Calculations on Li$_5$PrO$_4$ (space group #82) with DFT (r2SCAN) yield a formation energy per atom of -2.28 eV/atom.
Calculations on KMoSbO$_6$ (space group #46) with DFT (r2SCAN) yield a formation energy per atom of -1.96 eV/atom.
Calculations on TiVGeC (space group #186) with DFT (r2SCAN) yield a formation energy per atom of -0.71 eV/atom.
Calculations on K$_2$GeF$_6$ (space group #164) with r²SCAN0 yield a formation energy per atom of -3.07 eV/atom. When K2GeF6 (P-3m1) is measured, the formation enthalpy is -2603 kJ/mol, or -2.998 eV per atom (at 298 K, by solution calorimetry).
With DFT (r2SCAN), we obtain for RhBe$_3$ (space group #139) a formation energy per atom of -0.45 eV/atom.
With rev-vdW-DF2, we obtain for HfClF$_3$ (space group #2) a formation energy per atom of -3.36 eV/atom.
Calculations on TbRhTl (space group #189) with DFT (r2SCAN) yield a formation energy per atom of -0.65 eV/atom.
Calculations on Nb$_5$Pt$_3$ (space group #69) with DFT (r2SCAN) yield a formation energy per atom of -0.52 eV/atom.
With DFT (PBE), we obtain for GdCu$_2$In (space group #225) a formation energy per atom of -0.31 eV/atom.
With r²SCAN+U, we obtain for Li$_2$MnCrO$_4$ (space group #12) a formation energy per atom of -2.27 eV/atom.
Calculations on Na$_2$Pt$_2$O$_3$ (space group #141) with DFT (r2SCAN) yield a formation energy per atom of -0.86 eV/atom.
Calculations on Ti$_6$Ni$_7$Al$_8$Si$_8$ (space group #225) with DFT (r2SCAN) yield a formation energy per atom of -0.64 eV/atom.
With DFT (r2SCAN), we obtain for Cs$_2$LiGaF$_6$ (space group #160) a formation energy per atom of -3.03 eV/atom.
Calculations on YPS (space group #11) with r²SCAN+rVV10 yield a formation energy per atom of -1.82 eV/atom.
With r²SCAN+rVV10, we obtain for BaLa2Fe2O7 (space group I4/mmm) a formation energy per atom of -2.90 eV/atom.
With r²SCAN+U, we obtain for MnScF$_6$ (space group #15) a formation energy per atom of -3.48 eV/atom.